DFT results

When 8H-silicon carbide (P6₃mc) is calculated with r2SCAN (remark: without LO-TO splitting), the highest Γ-point phonon frequency is 965 cm-1. As measured, SiC (3-layer polytype, F-43m) has a highest zone-centre phonon of 795 cm⁻¹ (Raman). We ran r²SCAN+rVV10 on a CaTe (100) (Fm-3m)/GeAsSe (001) (Pnna) junction and found that its ideal work of separation is 0.265 J/m2, its shortest interatomic distance across the interface is 3.25 Å and its interfacial dipole shift is -0.0410 eV. We ran r2SCAN on ThCr2Si2-type KNi2Se2 (I4/mmm) and found that its number of 3p electrons per potassium atom in filled states is 6.0, its K 3p-band center vs. EF (occupied states) is -14.85 eV, its number of 3d electrons per nickel atom in filled states is 8.7, its Ni 3d-band center vs. EF (occupied states) is -2.15 eV, its number of 4p electrons per selenium atom in filled states is 4.9 and its Se 4p-band center vs. EF (occupied states) is -4.07 eV. When orthorhombic CsIn₃F₁₀ (Pmma) is calculated with HSE06, the high-frequency dielectric constant ε∞ is 2.25, the refraction index is 1.50, the refractive index anisotropy (Δn) is 0.018, the R (below Eg) is 0.040 and the electronic polarisability is 15.2 Å³ per formula unit. When KHf4CN4 (R-3m) is calculated with r2SCAN, the mean Bader charge on potassium atoms is 0.78 e, the mean Bader charge on hafnium atoms is 2.22 e, the mean Bader charge on carbon atoms is -2.23 e and the mean Bader charge on nitrogen atoms is -1.86 e. We ran r²SCAN+SOC on tetragonal ordered Hf₀.₅Ti₁.₅N (P4mm) (+1.5% uniaxial strain along [001]) and found that its average volume per atom is 13.1 A^3/atom. When Y3Mg3ZnAl2 (P-62m) is calculated with r2SCAN, the B0 is 59 GPa. We ran r2SCAN on cubic Sr₂HfRuO₆ (Fm-3m) and found that its TC is 339 K, its magnetic transition temperature from mean-field theory (MFT) is 438 K, its TCW is 438 K and its bandwidth of spin-wave excitations is 161 meV. We ran r²SCAN+rVV10 on a Mo₀.₇₅W₀.₂₅Se₂/PtS₂ van der Waals heterostructure and found that its adhesion energy is 16.2 meV/Å², its interlayer distance d is 3.45 Å and its dipole-induced potential step at the interface is -0.101 eV. We ran HSE06 on monoclinic RuSbTe(010) (P2₁) (Te termination above Ru, from the bulk band edges) and found that its E_vac − E_CBM is 3.79 eV. We ran HSE06 on tetragonal Mg₂YCu₂ (I4/mmm) and found that its average volume per atom is 19.9 A^3/atom. When VIrAl2 (Fm-3m) is calculated with r2SCAN, the volume-normalised absorption cross-section of a small spherical particle in water over 400–700 nm is 14 μm²/μm³ and the volume-normalised absorption cross-section of a small spherical particle in water over 700–1350 nm is 13 μm²/μm³.